Cd2Sn2Sb3As (space group C2)
functional: r2SCAN+rVV10
ΔE_hull: 9 meV/atom
cohesive energy (E_coh): 2.71 eV per atom
N(E_F): 0.002 per eV per atom
bare Sommerfeld coefficient: 0.048 mJ/(mol K²)
volumetric mass density: 5.73 g/cc
formation energy per atom including spin-orbit coupling: -0.077 eV per atom

AuBe12 (space group I4/mmm)
functional: r²SCAN
ΔE_hull: 128 meV/atom
cohesive energy (E_coh): 3.68 eV per atom
N(E_F): 0.23 per eV per atom
bare Sommerfeld coefficient: 7.0 mJ/(mol K²)
volumetric mass density: 4.44 g/cc
formation energy per atom including spin-orbit coupling: 0.080 eV per atom

CeIrSn (space group P-62m)
functional: r²SCAN
ΔE_hull: 0.0 meV/atom
cohesive energy (E_coh): 5.69 eV per atom
N(E_F): 0.76 per eV per atom
bare Sommerfeld coefficient: 5.37 mJ/(mol K²)
volumetric mass density: 11.42 g/cc
formation energy per atom including spin-orbit coupling: -0.901 eV per atom
lab value: Sommerfeld coefficient = 80.1 mJ/(mol K²) (as C/T, which magnetic correlations raise, at about 2 K, from the heat capacity)

HfZr3Cu4 (space group Cm)
functional: r²SCAN
ΔE_hull: 30 meV/atom
cohesive energy (E_coh): 5.02 eV per atom
N(E_F): 0.86 per eV per atom
bare Sommerfeld coefficient: 16.24 mJ/(mol K²)
volumetric mass density: 8.52 g/cc
formation energy per atom including spin-orbit coupling: -0.140 eV per atom

Sc4GeC2Bi (space group P-6m2)
functional: r²SCAN
ΔE_hull: 10 meV/atom
cohesive energy (E_coh): 5.46 eV per atom
N(E_F): 0.33 per eV per atom
bare Sommerfeld coefficient: 6.24 mJ/(mol K²)
volumetric mass density: 5.68 g/cc
formation energy per atom including spin-orbit coupling: -0.760 eV per atom

LaRh2In (space group P63/mmc)
functional: r²SCAN
ΔE_hull: 89 meV/atom
cohesive energy (E_coh): 4.95 eV per atom
N(E_F): 0.60 per eV per atom
bare Sommerfeld coefficient: 5.68 mJ/(mol K²)
volumetric mass density: 9.17 g/cc

Sr4Ge3Si (space group Pmm2)
functional: r²SCAN
ΔE_hull: 4 meV/atom
cohesive energy (E_coh): 3.61 eV per atom
N(E_F): 0.26 per eV per atom
bare Sommerfeld coefficient: 4.96 mJ/(mol K²)
volumetric mass density: 4.34 g/cc

Sr6Rh2Au (space group P-31m)
functional: r²SCAN
ΔE_hull: 42 meV/atom
cohesive energy (E_coh): 3.08 eV per atom
N(E_F): 0.60 per eV per atom
bare Sommerfeld coefficient: 12.78 mJ/(mol K²)
volumetric mass density: 4.52 g/cc
formation energy per atom including spin-orbit coupling: -0.289 eV per atom